Experimental results

## Th3Sb4 (body-centred cubic, I-43d, Z = 4)
Experimental results
unit-cell volume: 818 Å³

## AgCd (CsCl type (B2), Pm-3m, Z = 1)
Experimental results
unit-cell volume: 37 Å³

## LiYO2 (tetragonal, I41/amd, 16 atoms per cell, powder, metastable, quenched from above 900 C)
Experimental results
unit-cell volume: 203 Å³

## BaCo2Si2O7 (C2/c, 96 atoms per cell, diffraction)
Experimental results
unit-cell volume: 1270 Å³

## H9C4N (P21/c, 56 atoms per cell, 170 K, diffraction)
Experimental results
unit-cell volume: 453 Å³

## Tm2AlSi2 (Immm, Z = 2, diffraction)
Experimental results
unit-cell volume: 193 Å³

## EuRh3Ge7 (R-3c, hexagonal axes, Z = 6, single crystal, single-crystal X-ray diffraction)
Experimental results
unit-cell volume: 1120 Å³

## H16WC6S4N2 (P-1, Z = 2, 293 K, diffraction)
Experimental results
unit-cell volume: 646 Å³

## Nb3As (Ti3P type, P42/n, 32 atoms per cell)
Experimental results
unit-cell volume: 550 Å³

## YTiO3 (Pnma, Z = 4, 127 K, diffraction)
Experimental results
unit-cell volume: 230 Å³

## C10H5FO3 (P-1, 38 atoms per cell, 293 K, diffraction)
Experimental results
unit-cell volume: 400 Å³

## Zn2SiO4 (willemite, R-3, hexagonal axes, 126 atoms per cell, 298 K)
Experimental results
unit-cell volume: 1560 Å³

## Cs5Cu3I2Cl6 (Cmcm, Z = 4, 300 K, diffraction)
Experimental results
unit-cell volume: 2170 Å³

## Fe2AlO4 (Fd-3m, 56 atoms per cell, powder XRD)
Experimental results
unit-cell volume: 574 Å³

## ZrInNi2 (Fm-3m, 16 atoms per cell)
Experimental results
unit-cell volume: 249 Å³

## YMnO3 (P63cm, 30 atoms per cell, powder, 298 K, synchrotron XRD)
Experimental results
unit-cell volume: 368 Å³